compound, space group, case, method, remark, result, experimental value
Ag3Zn6Al, P21/m, -, r2SCAN, -, volume per atom 15.1 A^3/atom, -
Ir₂Rh, "P4/mmm, tetragonal", "(1 0 1) facet, 10.5 Å film", r²SCAN+SOC, -, work function φ 4.85 eV, -
K₂SeO₄, "Pnma, orthorhombic", -, r2SCAN, has imaginary modes, high-frequency dielectric constant ε∞ 2.41; ionic dielectric constant ε_ion 5.19; index of refraction 1.55; optical birefringence 0.016; below-bandgap Fresnel reflectance 0.047; electronic polarizability 9.03 Å³ per formula unit, "refractive index 1.535 (at 589 nm, least principal value)"
RbZnNiCl₆, "C2, monoclinic", -, r²SCAN+U+rVV10, -, magnetic moment per atom 0.00 μB per atom, -
RhRuSe4, P21/c, -, r2SCAN, -, volume-specific absorption cross-section σ_abs/V of a small sphere in H₂O (400–700 nm) 7.5 μm²/μm³; volume-specific absorption cross-section σ_abs/V of a small sphere in H₂O (700–1350 nm) 4.7 μm²/μm³, -
SrMgZnAl₂, "I-4m2, tetragonal", on the lattice of SrMgZnGa2, PBEsol, -, ρ0 × λ (∥ c) 10.94 10⁻¹⁶ Ω m², -
InSbS₄, "C2/m, monoclinic", -, PET-OMAD-S (machine-learned potential), -, bulk modulus K 26 GPa, -
BaS₃ (101) deposited on Zn₃Mo₂O₉ (001), -, -, r²SCAN+rVV10 with HSE06 band edges, -, valence band offset Ev(BaS₃) − Ev(Zn₃Mo₂O₉) 1.67 eV; conduction band offset Ec(BaS₃) − Ec(Zn₃Mo₂O₉) -0.278 eV, -
In₁₂Ga₄Rh₂O₁₅, "Pmn2₁, orthorhombic", -, r2SCAN, -, n-type DOS effective mass 1.1 m₀; effective density of states in the conduction band at 300 K 2.8e+19 per cm³; splitting between the lowest and second-lowest conduction bands 0.00 eV; mh* 2.0 m₀; hole density-of-states effective mass 4.3 m₀; valence-band effective DOS at 300 K 2.3e+20 per cm³, -
Rb₂ScSi₄O₁₀F, "I4/m, tetragonal", at 600 K, r2SCAN, -, intragranular κ_lat along the a axis (grain size 100 nm) 1.3 W/m·K; intragrain lattice thermal conductivity along b for a grain size of 100 nm 1.3 W/m·K; κL along c in a single 100 nm grain 1.5 W/m·K, -
Sr₂GeO₄, "Pna2₁, orthorhombic", "chlorine-for-oxygen substitution, site 4a at 0.14 0.33 0.61", DD-RSH-CAM, -, trap level Et − Ev (+/-) 5.68 eV; trap depth Ec − Et (+/-) 1.71 eV, -
KHSO5·H2O, C2/c, -, r²SCAN+rVV10, -, theoretical minimum vertical gap between the valence and conduction bands 5.46 eV, -
Ca3Sn2N2, I4/mmm, -, r2SCAN, -, unscreened Drude ħω_p 4.14 eV; minimum Drude plasma frequency over polarization directions 1.75 eV; ħω of the lowest plasmon 12.96 eV; solar absorptance αs (opaque) 49 %; daylight transmittance of a 10 nm film 57 %; width of the energy range where the principal components of Re ε differ in sign 0.91 eV, -
CuCoGeS₄, "Imma, orthorhombic", -, r2SCAN, -, root-mean-square displacement of Cu along one axis at 0 K 0.046 Å; root-mean-square displacement of Co along one axis at 0 K 0.036 Å; root-mean-square displacement of Ge along one axis at 0 K 0.039 Å; root-mean-square displacement of S along one axis at 0 K 0.045 Å, -
GdScSi, I4/mmm, -, r2SCAN, -, "volume dependence of the magnetic moment, ∂ln m/∂ln V 0.02; bulk modulus under hydrostatic loading 75.1 GPa", -
NaPaSe₂, "R-3m, rhombohedral", -, r²SCAN+rVV10, -, magnetic moment per atom 0.00 μB per atom, -
KGdTe₂, "R-3m, rhombohedral", -, PBEsol, -, mh* (harmonic average over directions) 0.291 m₀; largest local magnetic moment (spin contribution) 6.955 Bohr magnetons, -
K₂MnP₂S₆, "P2₁/c, monoclinic", "(0 1 0) facet, top layer K, then S, from the bulk band edges", r²SCAN+rVV10, -, surface ionization potential 4.48 eV, -
ScTaCo₂Sb₂, "Pmn2₁, orthorhombic", -, r2SCAN, -, maximum e33 over all directions 0.65 C/m2; longitudinal d_max 3.9 pC/N; maximum shear piezoelectric response d_shear 6.9 pC/N; magnitude of the hydrostatic piezoelectric coefficient dh 0.6 pC/N; maximum longitudinal g coefficient 17.1 mV m/N; max. thickness-mode k² 0.7 %, -
Hf3Mn2Ga6, Pmmn, -, r2SCAN, -, "volume dependence of the magnetic moment, ∂ln m/∂ln V 1.11; bulk modulus under hydrostatic loading 110 GPa", -
BaPtSi, "I4₁md, tetragonal", -, r2SCAN, -, volume per atom 25.0 A^3/atom, -
Sr₆Au(CN₂)₂N₃, "P2₁2₁2, orthorhombic", -, r2SCAN, -, ηQ(C) 0.02, -
Mn3C, P6322, -, r2SCAN, -, orbital-resolved DOS at EF for Mn 3d (eV⁻¹ per Mn atom) 0.80; orbital-resolved DOS at EF for C 2p (eV⁻¹ per C atom) 0.13, -
Ni5Ga2P, Cmmm, -, r2SCAN, -, ρ_calc 8.12 g/cm^3; energy above the lowest-energy combination of other phases 150 meV/atom; E_coh 4.34 eV per atom; DOS(EF) 0.58 per eV per atom, -